Calculated properties

At the r2SCAN level, Sr2FeCrAsO3 (P4/nmm) (at 300 K) shows a lattice thermal conductivity of 5.8 W/mK, an isotopically pure κ_ph of 5.8 W/mK, a polycrystalline lattice thermal conductivity (100 nm grain size) of 3.8 W/mK, a phononic thermal diffusivity of 2.5 mm²/s, a constant-volume volumetric heat capacity ρc_v of 2.32 MJ/(m³ K) and a heat-capacity-weighted mean anharmonic linewidth relative to frequency (%) of 1.7.

In the lab, BaTiSi3O9 (P-6c2) shows a density of 3.67 g/cm³ (benitoite, single crystal). At the r2SCAN level, BaTiSi3O9 (P-6c2) shows an energy above the convex hull of 0.0 meV per atom, a crystal binding energy relative to isolated atoms of 6.51 eV/atom and a crystallographic density D_x of 3.66 g/cm³.

At the MACE-MPA-0 (machine-learned potential) level, RbK2TeH (P4/mmm) shows a Hill shear modulus of 12.82 GPa, a Young's modulus E in the Hill approximation of 31.06 GPa, a c11 of 40.57 GPa, a c12 of 9.62 GPa, a c13 of 5.20 GPa and a c33 of 40.51 GPa.

According to r2SCAN+rVV10, Ba4U3S10 (I4/mmm) has a calculated E_g^SOC of 0.00 eV.

At the r2SCAN level, La2Pt4SnGe3 (P-4m2) shows a L* of 74, an a* coordinate in CIELAB color space of -1, a yellowness (b*) of 7 and a chroma in the CIE L*a*b* colour space of 7.

According to r2SCAN+rVV10, HfSiO4(110) [I41/amd] with a SnO2(101) [P42/mnm] overlayer has a work of separation of 2.18 J m⁻², a shortest interatomic distance across the interface of 1.65 Å and an interface dipole of -0.504 eV.

At the r2SCAN+rVV10 level, BaMnP2Se8 (P-3) shows a ΔH_f of -0.61 eV/atom.

At the r2SCAN+rVV10 level, ScInSe3 (P3m1) shows a crystallographic density D_x of 4.94 g/cm³ and a crystal binding energy relative to isolated atoms of 4.29 eV/atom.

According to r2SCAN+U, ordered CeI0.5Cl2.5 (Pm) has an electric field gradient (EFG) V_zz at iodine nuclei of 9.42 ×10²¹ V/m², a (V_xx − V_yy)/V_zz at the I site of 0.71, an I quadrupolar coupling constant C_Q (absolute value) of 157 MHz and a highest zero-field quadrupole resonance frequency of the I nuclei of 43.5 MHz.

At the HSE06 level, Sc2AlN3 (C2/m) (remark: without LO-TO splitting) shows an ω_max(Γ) of 779 cm^-1.

At the r2SCAN level, AlN(10-10) with a RhSi overlayer shows a γ_int of 2.08 J m⁻².

Experiment gives TeO2 (alpha-TeO2 tetragonal, P41212) a highest zone-centre phonon of 784 cm⁻¹ (single crystal, polarized Raman). At the HSE06+D3 level, β-TeO2 shows a highest zone-centre vibrational wavenumber from HSE06, excluding the LO shift of 789 cm^-1, a dS/dΩ of the strongest Raman line with ω > 50 cm⁻¹ (HSE06) of 785.9 10⁻⁹ per cm and steradian, a strongest-peak-to-total Raman area ratio A_peak/A_total (HSE06) of 24 %, a total Raman scattering efficiency above 50 cm⁻¹ (HSE06, LO modes excluded) of 3238.7 10⁻⁹ per cm and steradian and a wavenumber of the most intense Raman band calculated with HSE06 of 684 cm^-1.